[r²SCAN] SrPd3Sn (Imma, No. 74): volume per atom = 22.8 Å³ per atom
[r²SCAN] Ir2VO6 (P4_2/mnm, No. 136): volume per atom = 10.4 Å³ per atom
[r²SCAN] K3AgNp2O9 (P-3m1, No. 164): volume per atom = 15.6 Å³ per atom
[r2SCAN+rVV10] CoAsO4 (C2/m, No. 12): volume per atom = 10.2 Å³ per atom
[r2SCAN+rVV10] MgAuInSe2 (P2_1/m, No. 11): volume per atom = 22.9 Å³ per atom
[TM] AlBAs2 (P-4m2), +1% biaxial strain in the (001) plane: volume per atom = 18.1 Å³ per atom
[r²SCAN] ThIn3 (Pm-3m): volume per atom = 26.4 Å³ per atom; vs experiment: volume 30.51 Å³/atom (diffraction)
[rVV10] Hf4VSSe9 (P3m1, No. 156): volume per atom = 24.5 Å³ per atom
[CHGNet 0.3.0 (machine-learned potential)] rhombohedral perovskite LaAlO3: volume per atom = 11.1 Å³ per atom; vs experiment: volume 10.85 Å³/atom (diffraction)
[r²SCAN] AgZn (I4_1/amd, No. 141): volume per atom = 15.6 Å³ per atom; vs experiment: AgZn (Pm-3m): volume 15.72 Å³/atom (diffraction)
[r²SCAN] EuIr2Si2 (I4/mmm, No. 139): volume per atom = 17.1 Å³ per atom; vs experiment: volume 16.78 Å³/atom (diffraction)
[rMS-RPBEl] AlB2-type VB2: volume per atom = 7.9 Å³ per atom; vs experiment: volume 7.82 Å³/atom (diffraction)
[PBE] cubic SrF2 (Fm-3m): volume per atom = 16.7 Å³ per atom; vs experiment: volume 16.26 Å³/atom (diffraction)
[SevenNet-0 (machine-learned potential)] ThCr2Si2-type BaRu2As2 (I4/mmm): volume per atom = 21.8 Å³ per atom
[PET-OMat-S (machine-learned potential)] In2GaBP3Sb (Amm2, No. 38): volume per atom = 22.9 Å³ per atom
[r2SCAN+U] SrMg14CoO16 (Pmmm, No. 47): volume per atom = 9.9 Å³ per atom